Formula & Symmetry & Case & Theory & Computed bandgap [eV] & experiment \\
\hline
BeTe4SeO10F4 & Pm & - & G0W0 with spin-orbit coupling & 5.9 & - \\
UH2Br & R-3m & - & HSE06 hybrid DFT & 1.7 & - \\
potassium thallium protactinium selenide K$_3$Tl$_2$PaSe$_6$ & C2/m & - & r2SCAN+rVV10 & 0.0 & - \\
CsRbCdFeH6 & P3m1 & on the lattice of CsRbMgFeH6 & rSCAN & 1.7 & - \\
Li3AgZr2S6 & C2/m & - & HSE06 hybrid DFT & 1.3 & - \\
Ca$_6$P$_2$NS & P2$_1$/c & - & HSE06 hybrid DFT & 0.0 & - \\
rubidium rhodium oxide Rb$_7$RhO$_6$ & Ibam & - & r2SCAN meta-GGA & 0.0 & - \\
strontium copper sulfide SrCu$_3$S$_3$ & R$\bar{3}$ & - & HSE06 hybrid DFT & 0.0 & - \\
zinc palladium fluoride ZnPdF$_6$ & R$\bar{3}$ & - & r2SCAN meta-GGA & 2.2 & - \\
AgAl$_2$S$_3$I & Cm & - & mTASK & 3.9 & - \\
chalcostibite CuSbS$_2$ & - & - & r2SCANh & 1.6 & optical gap 1.4 eV (taken as an indirect edge, at an unstated temperature, by diffuse reflectance, on a powder) \\
YTaO4 & Cmc21 & - & r2SCAN meta-GGA & 4.1 & YTaO4 (phase not stated): optical gap 5.0 eV (luminescence excitation spectrum) \\
Ga$_3$AlP$_2$Sb$_2$ & R3m & +2.4% axial strain along [11$\bar{2}$0] at fixed cross-section & r2SCAN+rVV10 & 0.0 & - \\
cesium potassium indium bromide CsK$_2$In$_3$Br$_6$ & C2/m & - & HSE06 hybrid DFT & 3.1 & - \\
intermetallic CsNa$_5$Au$_2$ & Immm & - & HSE06 hybrid DFT & 0.0 & - \\
KCuCl2 & I-42d & +0.75% biaxial strain in the (001) plane & DD-RSH-CAM & 5.3 & - \\
Ga$_2$SeTe$_2$ & Imm2 & +0.75% uniaxial deformation along [100] & GGA-PBEsol & 0.9 & unstrained Ga2SeTe2 (defect zincblende, vacancies without long-range order, F-43m): band gap 1.27 eV (optical transmission and reflectance) \\
zinc molybdenum oxide ZnMoO$_4$ & I$\bar{4}$ & - & DD-r2SCANH with spin-orbit coupling & 8.6 & ZnMoO4 (wolframite, P2/c): band gap 3.22 eV \\
scandium aluminum nitride ScAl$_2$N$_3$ & P3m1 & P = 4 GPa & HSE06 hybrid DFT & 4.2 & - \\
intermetallic Mg$_8$Pt$_2$Sn & C2/m & - & r2SCAN meta-GGA & 0.0 & - \\
copper fluoride CuF$_2$ & Pbca & - & HSE06 hybrid DFT & 5.0 & - \\
intermetallic Hf$_4$NiPt & I422 & - & r2SCAN meta-GGA & 0.0 & - \\
AgGa$_2$AsTe$_2$ & I$\bar{4}$m2 & - & HLE17 & 0.2 & - \\
strontium zinc sulfide SrZn$_4$S$_5$ & C2/m & - & BLYP & 1.1 & - \\
SrCa3SiGe & Pm & - & HSE06 hybrid DFT & 0.8 & - \\
AgMgCo2F8 & Amm2 & - & r2SCAN+U & 0.5 & - \\
Rb2Mg2HF5 & P4/mmm & - & HSE06 hybrid DFT & 7.5 & - \\
K$_2$HAt & Pnma & - & r2SCAN+rVV10 & 3.8 & - \\
Ag15Al8B8Se32Br & P2 & - & r2SCANh & 1.7 & - \\
intermetallic Lu$_5$Ru$_4$In & P4/mmm & - & HSE06 hybrid DFT & 0.0 & - \\
NbN2F4 & P-1 & - & DFT-LDA & 0.0 & - \\
LiIrAl2 & Fm-3m & - & r2SCAN meta-GGA & 0.0 & - \\